Crystal, Symmetry, Case, measured, Theory, Volume per atom [Å^3/atom]
rhombohedral Li3Co5O8, "R-3m, no. 166", -, -, DFT (r2SCAN), 8.5
trigonal ordered Si0.5Sn0.5, "P3m1, no. 156", -, -, DFT-PBEsol, 26.9
monoclinic BiInTe3, "C2/m, no. 12", -, -, r2SCAN+rVV10, 33.2
orthorhombic VCo5Ni2, "Pmmm, no. 47", -, -, DFT (r2SCAN), 10.9
monoclinic RbBaVS4, "P2_1/m, no. 11", -, -, DFT-PBE, 31.0
rhombohedral Sr3Tc2O8, "R-3m, no. 166", -, -, DFT (r2SCAN), 14.9
monoclinic Tl2SeO3, "Cm, no. 8", -, -, r2SCAN+rVV10, 19.6
rhombohedral HgUO4, "R-3m, no. 166", -, -, r2SCAN+D4, 13.0
tetragonal Ta2RhAl5, "P4/mmm, no. 123", -, -, DFT-PBE, 16.0
hcp La, P63/mmc, at 4 GPa, La (Fm-3m) at ambient pressure: volume = 37.30 Å³/atom (diffraction), r2SCAN+SOC, 32.8
cubic RhGa3, "Pm-3m, no. 221", -, RhGa3 (Cmc21): volume = 15.56 Å³/atom (diffraction), optB88-vdW, 15.5
dolomite-type BaTi(BO3)2, -, -, volume = 11.92 Å³/atom (diffraction), r2SCAN+rVV10, 11.8
cubic VCr, "Pm-3m, no. 221", -, -, AM05, 11.9
BeSnF4, Pmn21, -, -, DFT (r2SCAN), 14.6
cubic Ag4Al3Si3O12Cl, "P-43n, no. 218", -, -, DFT (r2SCAN), 15.2
CdHg2Zn2S5, Imm2, -0.75% biaxial strain in the (010) plane, -, DFT-PBE, 23.6
beta-Mg2Si, -, uniaxial strain ∥ [110]: -0.75%, unstrained Mg2Si (Fm-3m): volume = 21.34 Å³/atom (diffraction), DFT-PBEsol, 20.9
CdI2-type CoO2, -, -, CoO2 (Cm): volume = 10.12 Å³/atom (diffraction), DFT (r2SCAN), 10.2
tetragonal Fe2O(PO4), "I4_1md, no. 109", -, "Fe2O(PO4) (I41/amd): volume = 11.08 Å³/atom (293 K, diffraction)", PBE0, 11.2
orthorhombic ordered Sn0.5Ge0.5Se, "Pmc2_1, no. 26", -, -, r2SCAN+rVV10, 25.3
hexagonal YHg3, "P6_3/mmc, no. 194", -, volume = 22.56 Å³/atom (diffraction), DFT-PBE, 24.1
GaBP2, P-4m2, +3% biaxial strain in the (001) plane, -, DFT-PBEsol, 16.1
cotunnite-type SnCl2, "Pnma, no. 62", -, volume = 26.49 Å³/atom (diffraction), r2SCAN+rVV10, 26.2
orthorhombic La2CoNiGa, "Imm2, no. 44", -, -, DFT (r2SCAN), 20.8
Ta2WCN2, P3m1, -, -, SevenNet-0 (machine-learned potential), 11.0
fluorite-type PtGa2, "Fm-3m, no. 225", -1% isotropic strain within the (110) plane, unstrained PtGa2 (Fm-3m): volume = 17.21 Å³/atom (diffraction), DFT-PBEsol, 17.2
trigonal Ra2SeBr2, "P-3m1, no. 164", -, -, r2SCAN+rVV10, 39.5
orthorhombic KNaPtH4, "Pmmm, no. 47", -, -, r2SCANh, 15.2
CaAu4In, Cmmm, -, -, DFT (r2SCAN), 21.3
rhombohedral PdTe4Se3, "R-3m, no. 166", -, -, r2SCAN+rVV10, 25.3
cubic ScRh3B, "Pm-3m, no. 221", -, volume = 13.56 Å³/atom (diffraction), DFT (LDA), 13.2
cubic YPt, "Pm-3m, no. 221", -, -, DFT-PBE, 21.4